A random alloy of MoS1.267Te0.733 [P63/mmc] was studied in r2SCAN+rVV10, where its atomic volume equals 21 Å3/atom. Within HSE06 + spin-orbit coupling, holes in GeB₄O₇ [Pmn2₁] is found to have a thermopower S with 1e+18 carriers/cm³ at 600 K of 705 μV K⁻¹, a thermopower S with 1e+19 carriers/cm³ at 600 K of 508 μV K⁻¹, a thermopower S with 1e+20 carriers/cm³ at 600 K of 315 μV K⁻¹ and a thermopower S with 1e+21 carriers/cm³ at 600 K of 156 μV K⁻¹. 1:2 ordered perovskite Ba₃MgNb₂O₉(112̄0) covered by antiperovskite Sr₃BiN(110) was studied in r2SCAN+rVV10, where its interfacial work of separation equals 0.74 J/m2 and its d_min (film–substrate) equals 2.48 angstrom. ThRu [Cmcm] was studied in r²SCAN, where its single-crystal elastic constant C11 equals 214 GPa, its single-crystal elastic constant C12 equals 83.0 GPa, its single-crystal elastic constant C13 equals 107 GPa, its single-crystal elastic constant C22 equals 133 GPa, its single-crystal elastic constant C23 equals 96.7 GPa and its single-crystal elastic constant C33 equals 194 GPa. Within HSE12s, Sr₂Ni₂SiGe₅ [Amm2] is found to have an atomic volume of 18 Å3/atom. TaP [I41md] was studied in r²SCAN, where its rigidity modulus equals 128 GPa, its modulus of elasticity equals 320 GPa, its Poisson's coefficient ν equals 0.25, its volumetric mass density equals 11.2 g/cm³, its bulk modulus equals 213 GPa and its A^U equals 0.34. Experimentally, it has a density of 10.9 g/cm³ (NbAs type) and a bulk modulus of 225 GPa (synchrotron XRD in a diamond anvil cell). UN [Fm3̄m] was studied in AM05, where its spin moment per U atom equals 0.79 μ_B. In the lab, it shows an ordered moment of 0.75 μB (for U). NaPd₄P₂ [Cmmm] was studied in r²SCAN, where its ħω_p (intraband, unscreened) equals 4.17 eV, its minimum unscreened ħω_p over polarizations equals 3.74 eV, its lowest-energy plasmon equals 14.06 eV, its localised surface plasmon Q factor (−ε_1/ε_2) for 633 nm light equals 0.36, its solar absorptance at zero transmittance equals 39 % and its visible transmittance T_vis at a film thickness of 10 nm equals 29 %. Within r²SCAN, CuBe₂P₂N₅ [Cmc2₁] is found to have a K_0 of 227 GPa. Within r²SCAN, KGa(SeO3)2 [Pnma] (at 300 K) is found to have a phononic part of the thermal conductivity for heat flow along the crystallographic a axis of 1.4 W/mK, a lattice thermal conductivity κ_l in the b direction of 3.4 W/mK and a lattice thermal conductivity along the c axis of 1.1 W/mK. Within r²SCAN, CuCr5S8 [F-43m] is found to have a real part of the dielectric function at 633 nm of 9.7 and an ε_2 at 633 nm of 5.6. Within r²SCAN, LiErSe₂ [R3̄m] is found to have a rigidity modulus of 29 GPa and a modulus of elasticity of 71 GPa. La₂PdAg [Amm2] was studied in r²SCAN, where its avg. Bader charge (La) equals 1.35 e, its avg. Bader charge (Pd) equals -1.47 e and its avg. Bader charge (Ag) equals -1.23 e. Within r²SCAN, W₂Ta₅Mo [P4/mmm] is found to have a density of electronic states g(E) within roughly 0.4 eV on either side of the Fermi level of 0.903 states/eV per atom and a ΔE_mix vs. Fm3̄m WMo₃ and Fm3̄m WTa₃ of -62.08 meV atom⁻¹. Within r²SCAN, Ta₄Nb₃Ni₆ [R3̄m] is found to have an avg. Bader charge (Ta) of 0.70 e, an avg. Bader charge (Nb) of 0.58 e and an avg. Bader charge (Ni) of -0.76 e. Within r2SCAN+rVV10, C5H4CuNS [C2/c] is found to have a carbon 2p occupation number per atom of 2.6, a C 2p-band center vs. VBM (occupied states) of -6.29 eV, a sulfur 3p occupation number per atom of 4.5 and a S 3p-band center vs. VBM (occupied states) of -4.13 eV. Within r²SCAN, Ta₃Se₄ [P6₃/m] is found to have a formation energy per atom of -0.8 eV/atom. Fe₁₄GaGe [Cmmm] was studied in r2SCAN+DMFT at 600 K with a fixed double counting, paramagnetic, where its DMFT spectral gap in the paramagnetic state equals 0.0 eV, its largest instantaneous local magnetic moment along one axis from DMFT equals 2.52 μ_B and its largest dynamically screened local magnetic moment along a single axis in the paramagnetic phase (DMFT) equals 2.16 μ_B. Within r2SCAN+rVV10, Ac₂HgO₂ [I4/mmm] is found to have a ρλ product along the least favorable axis of 51.2 ×10⁻¹⁶ Ω m². Within r²SCAN, Ba₂Zn₄InGe₃ [P4̄m2] is found to have an EFG V_zz (Ba) of 4.72 ×10²¹ V/m², a η of the EFG at Ba of 0.58, a magnitude of the Ba quadrupole coupling constant of 26.9 MHz, a frequency of the uppermost Ba NQR line of 14.2 MHz, an EFG V_zz (In) of -17.7 ×10²¹ V/m² and a η of the EFG at In of 0.00. Within r²SCAN, Zr₂Co₂Ag [P4/mbm] is found to have a K_0 of 128 GPa. Within r²SCAN, La₂ScNi₃Ge₄ [P4̄m2] is found to have an ε″ (interband, 0.5 eV) of 50, an ε″ (interband, 0.75 eV) of 23, an ε″ (interband, 1 eV) of 20, an ε″ (interband, 1.25 eV) of 24, an ε″ (interband, 1.5 eV) of 21 and an ε″ (interband, 2 eV) of 14. LaYPtCu [Amm2] (on the lattice of LaYPtPd) was studied in r²SCAN, where its density of electronic states g(E) within roughly 0.2 eV on either side of the Fermi level equals 0.747 states/eV per atom, its mean Fermi velocity ⟨v_F⟩ equals 4.064 10⁵ m/s, its intraband plasma frequency ω_p (isotropic average) equals 4.090 eV and its ρ × λ (directional average) equals 13.80 10⁻¹⁶ Ω m². Within r²SCAN, LaRhAl₆ [P4/mmm] is found to have a d_NN(Al–Al) of 2.51 angstrom, a d_NN(Rh–Al) of 2.53 angstrom and a d_NN(La–Al) of 3.28 angstrom. Mg₂LaHgP₃ [P6₃/mmc] was studied in PET-MAD-S 1.6 (machine-learned potential), where its polycrystalline shear modulus in the Voigt-Reuss-Hill approximation equals 32.28 GPa, its Hill-averaged Young's modulus equals 82.02 GPa, its elastic stiffness coefficient c11 equals 126.0 GPa, its elastic stiffness coefficient c12 equals 45.04 GPa, its elastic stiffness coefficient c13 equals 25.81 GPa and its elastic stiffness coefficient c33 equals 98.39 GPa. Within rev-vdW-DF2, Al₅GaS₆ [Cm] is found to have an average electron effective mass of 0.80 m0. GaUI₄ [C2/m] was studied in r2SCAN+rVV10, where its E_above_hull equals 82 meV atom⁻¹, its crystal binding energy relative to isolated atoms equals 3.35 eV/atom, its volumetric mass density equals 5.36 g/cm³ and its E_form (SOC) equals -0.837 eV/atom. Within r2SCAN+U, Na₂FeTeO₆ [R3] is found to have an iron 3d occupation number per atom of 5.6, a Fe 3d-band center vs. VBM (occupied states) of -5.79 eV, a tellurium 5s occupation number per atom of 0.7, a Te 5s-band center vs. VBM (occupied states) of -9.56 eV, a tellurium 5p occupation number per atom of 1.2 and a Te 5p-band center vs. VBM (occupied states) of -5.46 eV. Within AM05, Ba₂CuTeO₆ [C2/m] is found to have a spin moment per Cu atom of 0.50 μ_B. Ag₃Ni₂RhO₆ [C2/m] was studied in HSE06, where its calculated single-spin-channel band gap equals 2.42 eV. Within r2SCAN + spin-orbit coupling, Sc₄CoNi₂Zn [R3̄m] is found to have a Co orbital magnetic moment (spin quantization axis along c) of 0.042 μ_B, a Ni orbital magnetic moment (spin quantization axis along c) of 0.030 μ_B, a local orbital moment on Co for spin quantisation along the a axis of 0.043 μ_B and a local orbital moment on Ni for spin quantisation along the a axis of 0.030 μ_B. Within AM05, the (11-20) surface of CuCrS2 [R3m] (5.2 Å film) is found to have a total magnetic moment per atom of 0.8 μ_B/atom.